Computed values

Formula & Symmetry & Case & Functional & V/N [Å^3/atom] & lab value \\
\hline
Ni4Zn2Si & P4/mmm & - & DFT-r2SCAN & 11.8 & - \\
CaLaCuAl & F-43m & - & DFT-r2SCAN & 25.4 & - \\
YIn3O6 & R3 & - & DFT-PBEsol & 13.1 & - \\
La6FeRh2 & P21/c & - & DFT-r2SCAN & 29.5 & - \\
La5YAu4Li2 & I4mm & - & r2SCAN+SOC & 27.3 & - \\
Mg2Ge2P3As & C2 & - & SevenNet-l3i5+D3(BJ) (machine-learned potential) & 22.4 & - \\
MgIn2Ga & Amm2 & - & DFT-r2SCAN & 23.8 & - \\
SmCo2B2 & I4/mmm & - & DFT-r2SCAN & 12.3 & - \\
Ti2MnPt & P4/mmm & - & DFT-r2SCAN & 14.3 & - \\
YCu3P2 & P-3m1 & - & DFT (LDA) & 14.1 & - \\
LaCrSb3 & Pbcm & - & r2SCAN+rVV10 & 25.9 & - \\
Cu2GaAsSe4 & I-42m & - & DFT-r2SCAN & 23.1 & - \\
Cd3HgSTe3 & P3m1 & - & DFT (LDA) & 31.3 & - \\
Mg3AgAu2 & P-3m1 & - & DFT-r2SCAN & 17.6 & - \\
Pd3Si0.5P0.5 & Pnma & random solid solution & DFT-r2SCAN & 14.6 & - \\
SrMgRh2Ga2 & P-3m1 & - & DFT-r2SCAN & 19.7 & - \\
Rb2Ru2Re4Te11 & C2/c & - & DFT-r2SCAN & 29.6 & - \\
ordered CdS0.25Te0.75 & P3m1 & - & Stillinger-Weber (force field) & 31.5 & - \\
CsPbGeO3F & P-6m2 & - & DFT-r2SCAN & 21.2 & - \\
Sr21B6N20 & P2 & - & DFT-r2SCAN & 18.3 & - \\
Cr4Al11 & P-1 & +3.6% uniaxial deformation along [100] & MACE-MPA-0 (machine-learned potential) & 15.0 & - \\
La2AuIn7 & P4mm & - & DFT-r2SCAN & 26.7 & - \\
Mn2ZrCSi & Cmcm & FM ordering & DFT-r2SCAN & 12.7 & - \\
La5Al2Ge2 & Cmce & - & DFT-r2SCAN & 30.3 & - \\
CaGa2Sb & P4/mmm & - & DFT-PBEsol & 22.2 & - \\
La2AgZn4Ga3 & P-4m2 & - & DFT-r2SCAN & 19.8 & - \\
MgZnSi2P4 & I-4 & - & DFT-HSE06 & 20.0 & - \\
Cu2TlAlSe4 & I-42m & - & DFT-HSE06 & 23.7 & - \\
Sc3CoAl5 & Amm2 & - & DFT-r2SCAN & 17.6 & - \\
diamond cubic Sn & - & - & PBEsol, at 300 K with vibrations, on the crystal relaxed again in that & 35.2 & volume = 34.19 Å³/atom (diffraction) \\
Co3Ni2AgIn2 & R3m & - & PET-OMat-S (machine-learned potential) & 14.1 & - \\
Ca2CdOsO6 & R3 & - & DFT-r2SCAN & 13.0 & - \\